C15H13Cl2N3O5 (Cc) by r2SCAN+rVV10 => cell volume per atom 10.0 Å³/atom
AgAuTe (C2/m) by r2SCAN+rVV10 => cell volume per atom 24.2 Å³/atom
Er2CdS4 (Fd-3m) by r2SCAN => cell volume per atom 24.8 Å³/atom [expt.: volume 24.42 Å³/atom (diffraction)]
Ru2O5 (C2/c) by r2SCAN => cell volume per atom 10.6 Å³/atom
Pt2Cu2Ge (R-3m) by r2SCAN => cell volume per atom 13.7 Å³/atom
ZrHfCu (P4/mmm) by PET-OMat-S (machine-learned potential) => cell volume per atom 19.1 Å³/atom
C17H16O2 (P-1) by r2SCAN+rVV10 => cell volume per atom 9.0 Å³/atom
Sc2HfLi (P4/mmm) by OFR2 => cell volume per atom 22.5 Å³/atom
CaAl4O7 (Pmn21) by r2SCAN => cell volume per atom 13.3 Å³/atom [expt.: CaAl4O7 (C2/c): volume 12.32 Å³/atom (diffraction)]
GdBiCuO4 (I4mm) by r2SCAN+U+rVV10 => cell volume per atom 13.3 Å³/atom
Al3B2P3As2 (R3m), -1.5% biaxial strain in the (0001) plane by HSE06 => cell volume per atom 17.3 Å³/atom
Cu2C (R-3m) by r2SCAN => cell volume per atom 11.7 Å³/atom
Ti2NbNi (Cmmm) by r2SCAN+rVV10 => cell volume per atom 15.2 Å³/atom
arsenopyrite-type FeAsTe, -3% uniaxial strain along [010] by HISS => cell volume per atom 17.2 Å³/atom
Nb6CoRh (Pm-3) by r2SCAN => cell volume per atom 16.6 Å³/atom
NiAsO2 (R-3m) by r2SCAN+U => cell volume per atom 11.4 Å³/atom
AgCuBeSiTe4 (I-4) by HSE06 => cell volume per atom 26.6 Å³/atom
ZnTiN2 (I-42d) by r2SCAN => cell volume per atom 11.9 Å³/atom
chalcopyrite LiInTe2 (I-42d) by PET-OMAD-S+D3(BJ) (machine-learned potential) => cell volume per atom 30.7 Å³/atom
BaNCOI (Pnma) by PBEsol => cell volume per atom 22.9 Å³/atom [expt.: volume 23.53 Å³/atom (298 K, diffraction)]
Ca5Si2N6 (C2/c) by r2SCAN+rVV10 => cell volume per atom 14.1 Å³/atom [expt.: Ca5Si2N6 (C2/m): volume 14.34 Å³/atom (293 K, diffraction)]
BaPbRuGe2 (I4mm) by vdW-DF2 => cell volume per atom 27.2 Å³/atom
SiSeS (P21/c) by HSE06+D3 => cell volume per atom 23.9 Å³/atom
NiRh3Al5O (P-4m2) by r2SCAN => cell volume per atom 12.8 Å³/atom